Calculated properties

| Crystal | Symmetry | System | Method | Remark | Result | experimental value |
|---|---|---|---|---|---|---|
| Ta5Nb3 | P4/mmm, tetragonal | - | Eliashberg theory (on r2SCAN's linear response, with PBEsol's spin-orbit correction) | - | Sommerfeld coefficient γ in r2SCAN, with any correction for spin-orbit coupling 53.27 mJ/(mol K²); superconducting temperature by anisotropic Eliashberg theory in r2SCAN, with any correction for spin-orbit coupling 11.3 K; electron-phonon coupling λ 1.15; superconducting temperature by isotropic Eliashberg theory in r2SCAN, with any correction for spin-orbit coupling 11.1 K; spread of the superconducting gap over the Fermi surface in r2SCAN, with any correction for spin-orbit coupling 21 %; London penetration depth without defects in r2SCAN, with any correction for spin-orbit coupling 37 nm | - |
| Hg3SSeTe | Cm, monoclinic | - | HISS+SOC | doubtful: the gap is so narrow that the bands may be crossed or inverted | calculated smallest direct gap 0.095 eV | - |
| CrCuPd6 | P4/mmm, tetragonal | - | HSE06 | not the ground state | calculated band gap 0.00 eV | - |
| CaHOF | R3m, rhombohedral | +1.6% biaxial strain in (0001), no Poisson relaxation | vdW-DF3-opt2 | - | calculated band gap 4.59 eV | - |
| Tb3Co3Ga | Cmcm | - | r²SCAN | - | states at the Fermi level 0.55 per eV per atom | - |
| BaBi2O6 | P63/mcm | - | HSE06 | - | volume 17.3 Å³ per atom | - |
| AgHg2AsO4 | Pbam | - | r²SCAN | - | electron mass (along c) 0.17 m_e; electron mass (along b) 0.34 m_e; electron mass (along a) 0.48 m_e | - |
| Sr2InNbO6 | P21/c, monoclinic | - | PBE | - | volume 13.8 Å³ per atom | volume 13.35 Å³/atom (diffraction) |